Calculated properties

Ba2Cu2O5 (Pna2_1, #33); r²SCAN; max. EO coefficient rij 5.98 pm/V; maximum n³r 70.6 pm/V; highest n³r normalized by the relative permittivity in the field direction 6.68 pm/V
anti-ThCr2Si2-type La2BiO2, +1.6% biaxial strain in the (001) plane; GGA-PBEsol; lowest Γ-point phonon frequency excluding acoustic modes (imaginary reported as negative) 58.54 cm-1
MgCdTe2 (Cm), Mg vacancy, site 2a at 0.25 0 0.75, in the growth that favours it most; r2SCAN+rVV10 with HSE06 band edges (remark: further charges may be stable); formation energy (EF = Eg/2) 1.33 eV
Fr3AuS2 (R-3c); r2SCAN+rVV10; electron effective mass in the ab plane 0.56 m_e; electron effective mass along the c axis 0.30 m_e
K2NiF4-type Sr2VO4; HSE; calculated minimum direct band gap 2.62 eV; vs measured: Sr2VO4 (I4/mmm): band gap 0.2 eV (film, optical conductivity)
NbNiAl (I4mm, #107); r²SCAN; optical reflectivity R at 450 nm 53 %; optical reflectivity R at 550 nm 50 %; optical reflectivity R at 633 nm 50 %; optical reflectivity R at 650 nm 50 %
TiPdGe (F-43m, #216); r²SCAN; hole effective mass mh* harmonically averaged over directions 0.769 m_e; relative energy E_rel (reference: Pnma structure) 64.96 meV/atom
Ca2PtGaO6 (P21/c), at 300 K; r²SCAN (remark: metallic, and in good metals electrons carry most of the heat; the lattice part leaves out scattering by electrons, so may be too high); lattice thermal conductivity along the a axis within a single 100 nm grain 4.2 W/m·K; b-axis lattice thermal conductivity of a single 100 nm grain 4.3 W/m·K; single-grain lattice thermal conductivity κl (c axis, 100 nm grain) 4.5 W/m·K
BaAu11Sn (C2/m, #12), 119Sn Mössbauer spectrum; r²SCAN; Sn isomer shift relative to CaSnO3 or SnO2 1.77 mm/s; ΔEQ(Sn) 1.14 mm/s; Vzz at the Sn nucleus -12.9 ×10²¹ V/m²; tin electric field gradient (EFG) asymmetry parameter 0.67
B3PAsSb (Cm); HSE; calculated minimum vertical band gap 1.714 eV
ordered Hf1.5Zr0.5Ag (P4mm, #99); r²SCAN; DOS at the Fermi level 0.40 per eV per atom
Dy2Pt2BiSb (P-4m2, #115); HSE; net spin moment 1.64 Bohr magnetons per atom